composition	cell volume V (measured) [Å³]
Sr2MnSi2O7 (P-421m, Z = 2, 293 K, diffraction)	341.1
PuFe2 (MgCu2 type, Fd-3m, Z = 8)	370
Cs2PtH6 (Fm-3m, 36 atoms per cell)	716.9
LaNi3Mn2 (alloy, P6/mmm, Z = 1, 20 K, neutron powder diffraction)	95.82
BN (wurtzite (B4), P63mc, 4 atoms per cell, X-ray powder diffraction)	23.74
Ta2CoO6 (P42/mnm, 18 atoms per cell, diffraction)	205.7
C9H4F8IN2 (P-1, 48 atoms per cell, 153 K, diffraction)	601.8
EuGePd (P21/c, 12 atoms per cell, diffraction)	266.1
Ho3Fe5O12 (garnet, Ia-3d, 160 atoms per cell)	1897
Ba2UFeO6 (Fm-3m, Z = 4, diffraction)	584.5
Cs2TeCl6 (Fm-3m, 36 atoms per cell, diffraction)	1141
UMn2 (Fd-3m, Z = 8, diffraction)	365.5
Sc4BCl6 (Pbam, Z = 2, diffraction)	514.9
PdO (P42/mmc, Z = 2, 0% H2O end of hydrated oxide series, X-ray diffraction)	49.1
DyAl2 (MgCu2 type, Fd-3m, 24 atoms per cell, X-ray diffraction)	481
C18H14N4O6Zn (P-1, Z = 1, 296 K, diffraction)	422.4
Hg3S2Cl2 (α, cubic, I213, Z = 4)	716.7
Zr6NiBi2 (P-62m, 9 atoms per cell, polycrystal, powder XRD)	197.4
Cs2NaAlF6 (cubic elpasolite, Fm-3m, Z = 4, high-pressure form)	642.3
ZnH4C4O4 (C2, 26 atoms per cell, 293 K, diffraction)	269.1
TbGa2Co3 (P6/mmm, Z = 3, diffraction)	273.3
NbRhSi (Pnma, Z = 4)	173.8
PrPt5 (P6/mmm, Z = 1, quoted from Pearson's handbooks)	108.8
MoO3 (P21/c, 32 atoms per cell, diffraction)	427
YbMg2Bi2 (P-3m1, Z = 1, single crystal, single-crystal X-ray diffraction at 200 K)	148.4
Al5C3N (E9_4, P63mc, 18 atoms per cell)	202.3
Yb5Cu11Sn8 (Pmmn, Z = 2, diffraction)	934.9
Zn(CN)2 (C3, cubic, P-43m, 10 atoms per cell)	204.3
RbIn6Au4 (P-6m2, 11 atoms per cell, 293 K, diffraction)	253.5
Ce(NiGe)2 (I4/mmm, 10 atoms per cell, polycrystal, 295 K, X-ray powder diffraction)	169.7
Li2GeAu (F-43m, Z = 4, diffraction)	234.9
Ca2ZnN2 (I4/mmm, Z = 2, powder X-ray diffraction)	162.6